DFT results

MgZn3O4 in Pm-3m, #221; PET-OMAD-S (machine-learned potential); shear modulus (Hill average) 86.34 GPa; Young's modulus (Hill average) 222.2 GPa; highest zone-centre vibration of the computed cell 479.7 cm⁻¹; energy of mixing from MgO and ZnO in the Fm-3m structure -7.561 meV/atom; Poisson's ratio (Hill average) 0.287; longitudinal speed of sound in a polycrystal 6.862 km/s
B20 CoSi in P213, #198; PBEsol; shear modulus (Hill average) 128.3 GPa; Young's modulus (Hill average) 327.1 GPa; elastic constant C11 408.2 GPa; elastic constant C12 159.1 GPa; elastic constant C44 130.8 GPa; Poisson's ratio (Hill average) 0.275 [experiment: C11 = 345.3 GPa (single crystal, 300 K), C12 = 133.2 GPa (single crystal, 6.5 K, sound velocities), C44 = 115.9 GPa (single crystal, 300 K)]
beta-cristobalite SiO2 in I-42d, #122; PET-OMAD-S (machine-learned potential); shear modulus (Hill average) 29.38 GPa; Young's modulus (Hill average) 61.09 GPa; energy relative to the P3121 structure -3.20 meV/atom; Poisson's ratio (Hill average) 0.040; longitudinal speed of sound in a polycrystal 5.301 km/s; transverse speed of sound in a polycrystal 3.670 km/s [experiment: SiO2 (P3221): Poisson's ratio = 0.084 (single crystal, Hill average of measured single-crystal constants); SiO2 (amorphous): transverse speed of sound = 3.76 km/s; SiO2 (amorphous, fused silica): shear modulus = 31.2 GPa (listed as c44 of the isotropic solid), Young's modulus = 73.1 GPa (298 K); SiO2 (quartz, P3121): longitudinal speed of sound = 5970 m/s (mean over crystal orientations)]
CoCu3 in Cmmm; PET-OMat-S (machine-learned potential); shear modulus (Hill average) 59.49 GPa; Young's modulus (Hill average) 158.1 GPa; Poisson's ratio (Hill average) 0.329; longitudinal speed of sound in a polycrystal 5.097 km/s; transverse speed of sound in a polycrystal 2.575 km/s; elastic Debye temperature 380.2 K